Calculated properties

[HSE] Cs3NaPu2Br9 in P-3m1: theoretical band gap Eg = 0.00 eV
[HSE] Al8SbAs7 in F-43m, Cr on the Al site, on the 16e position, fractional coordinates 0.13, 0.13, 0.13: emission bandwidth at 300 K for hole capture by a center of charge -1 = 0.22 eV
[r2SCAN+SOC] Y2Cu7Al in P-4m2, neutral Cu-on-Al antisite defect, 40-atom supercell: average DOS within approximately ±0.4 eV of the Fermi level = 0.486 states/eV per atom
[r²SCAN] Sc6Ni5Pd in Cmmm: L* = 65, CIELAB a* = 7, CIE 1976 b* coordinate = -1, C* (CIELAB color) = 7
[r2SCAN+D3(BJ)] zinc-blende ZnSe, uniaxially strained by +3% along [110]: cell volume per atom = 22.4 Å³/atom; vs lab value: unstrained ZnSe (F-43m): volume = 22.76 Å³/atom (diffraction)
[r²SCAN] La4Rh3 in I-43d, dilute Zr solute (remark: it replaces La): E_sol at the solubility limit = 0.46 eV, ΔV on adding the solute = -5.5 Å³ per solute atom
[r²SCAN] Hf4AlP in P4/mcc: average QTAIM charge of Hf = 0.72 e, average QTAIM charge of Al = -1.19 e, average QTAIM charge of P = -1.68 e
[r2SCAN+rVV10] AuSbTe in C2/c, at T = 300 K: median vg of heat-carrying phonons along the direction of lowest κ = 0.83 km s⁻¹, median lifetime of heat-carrying phonons along the direction of lowest thermal conductivity = 22 ps